Computed values

When tetragonal BaO2 (space group #139) (under biaxial strain of +1.2% in the (001) plane) is calculated with PBE0@PBE, the calculated electronic band gap is 4.60 eV.
We ran r2SCAN+rVV10 on AsIO6 (space group #148) and found that its calculated electronic band gap is 1.81 eV.
When yavapaiite-type BaO8P2Ti is calculated with r2SCAN, the calculated electronic band gap is 3.14 eV. In experiments on BaO8P2Ti (phase not stated), the band gap is 3.8 eV (298 K).
We ran r2SCAN on Rb2NaTlF6 (space group Fm-3m) and found that its calculated electronic band gap is 4.40 eV.
We ran GW (G0W0 from PBE) on zincblende AsGa ([110], [001] shear strain component = +2.25%) and found that its calculated electronic band gap is 0.75 eV. In experiments on unstrained AsGa (F-43m), the band gap is 1.35 eV (direct).
We ran r2SCAN on AgAuBa2 (space group #38) and found that its calculated electronic band gap is 0.00 eV.
When hexagonal Br3La is calculated with HSE06, the calculated electronic band gap is 4.65 eV. In experiments on it, the optical gap is 5.4 eV (10 K, synchrotron luminescence excitation spectra).
When rocksalt CaS (space group #225) (+1.2% [001] uniaxial strain) is calculated with PBE+D3(BJ), the calculated electronic band gap is 2.29 eV. In the lab, unstrained CaS (Fm-3m) shows a band gap of 4.41 eV.